Simulation summary

rhombohedral CdSiN₂ [R-3m] by PET-OMat-S (machine-learned potential) => volume 16.0 Å³ per atom
monoclinic ZnGeSiO₅ [C2/c] by r2SCAN => volume 10.6 Å³ per atom
SrCa3Ni [Pm-3m] by r2SCAN => volume 36.2 Å³ per atom
YBi3O4Cl4 [Pmm2] by r2SCAN+rVV10 => volume 18.3 Å³ per atom
trigonal InSnBi [P3m1] by mBEEF => volume 28.0 Å³ per atom
A15 Mo₃Ga by r2SCAN => volume 15.1 Å³ per atom [expt.: volume = 15.06 Å³/atom (40 K, diffraction)]
tetragonal Cu₅GaAl₂ [I4/mmm] by r2SCAN => volume 12.5 Å³ per atom
tetragonal BeCN₂ [I-42d], biaxial ε∥ = +1.5%, (001) plane by PBEsol => volume 9.6 Å³ per atom
Ta2Se2S [P21/m] by r2SCAN => volume 19.5 Å³ per atom
monoclinic V₃Ir₇ [C2/m] by r2SCAN => volume 13.8 Å³ per atom
Sn3Se2Te [P-3m1], started as P3m1 by rev-vdW-DF2 => volume 28.9 Å³ per atom
orthorhombic W₂AlB₂ [Cmmm] by r2SCAN => volume 11.1 Å³ per atom
trigonal Ga₃AlPAs₃ [P3m1] by PBEsol => volume 22.1 Å³ per atom
monoclinic MgMn₂Hg₂Te₅ [Cm], opposite spins on successive (010) layers by PBEsol => volume 32.1 Å³ per atom
La4Te2Se2H3F [Cm] by r2SCAN => volume 21.9 Å³ per atom
monoclinic Cu₂Te [P2₁/c] by r2SCAN+D3(BJ) => volume 17.2 Å³ per atom
B2 NiMn, biaxial ε∥ = +0.5%, (001) plane by LDA => volume 11.3 Å³ per atom [expt.: unstrained NiMn (Pm-3m): volume = 13.23 Å³/atom (diffraction)]
orthorhombic Ag₂SbGaTe₄ [Fmm2] by PBEsol => volume 31.2 Å³ per atom
Rb3AcV2O8 [P-3m1] by r2SCAN => volume 19.3 Å³ per atom
orthorhombic Sr₂LaO₃ [Immm] by r2SCAN => volume 17.1 Å³ per atom
tetragonal Co₂RhPt₂ [I4/mmm] by r2SCAN => volume 13.5 Å³ per atom
tetragonal ordered CdS₀.₆Se₀.₄ [I-4m2], ε_[001] = -2%, uniaxial by SevenNet-l3i5 (machine-learned potential) => volume 27.5 Å³ per atom
tetragonal ordered In₀.₅Al₀.₅N [P-4m2], P = 3 GPa by PET-MAD-S 1.6 (machine-learned potential) => volume 12.6 Å³ per atom
hexagonal Am(OH)₃ [P6₃/m] by r2SCAN => volume 9.5 Å³ per atom